DFT results

- elpasolite-type Cs2KAgF6: GGA-PBEsol average volume per atom 19.3 Å³ per atom; vs lab value: volume 19.31 Å³/atom (diffraction)
- FeIr2Al8 (Immm, No. 71): r²SCAN average volume per atom 14.7 Å³ per atom
- WTi3O8 (Immm, No. 71): GGA-PBEsol (remark: doubtful) average volume per atom 10.6 Å³ per atom
- Sr3Sb4 (Fdd2, No. 43): r2SCAN+rVV10 average volume per atom 34.5 Å³ per atom
- BaZnHgGa2 (Imm2, No. 44): HSE average volume per atom 24.0 Å³ per atom
- RbKMnI4 (P21/m): r2SCAN+U+rVV10 average volume per atom 42.5 Å³ per atom
- Rh5V3O16 (Cmmm): r2SCAN+rVV10 average volume per atom 10.1 Å³ per atom
- Co3Te4 (Fd-3m, No. 227): r²SCAN average volume per atom 21.9 Å³ per atom